Laboratory data

NiAl2O4 (spinel, Fd-3m, 56 atoms per cell) by measurement -> unit cell volume 520.7 Å³
Nb3Pt (Pm-3n, 8 atoms per cell) by measurement -> unit cell volume 137 Å³
C10H2F4O2S (P-1, 38 atoms per cell, 120 K, diffraction) by measurement -> unit cell volume 451.3 Å³
Tl2NiC4N4 (P21/c, 22 atoms per cell, 293 K, diffraction) by measurement -> unit cell volume 408 Å³
Cs6AlSb3 (P21/m, 20 atoms per cell, diffraction) by measurement -> unit cell volume 880.4 Å³
SrAl2 (Fd-3m, 24 atoms per cell) by measurement -> unit cell volume 577 Å³
KSn2P3O12 (R-3, hexagonal axes, Z = 6, 296 K, diffraction) by measurement -> unit cell volume 1418 Å³
CuCl (F-43m, Z = 4, experimental value quoted from Hull and Keen) by measurement -> unit cell volume 159.6 Å³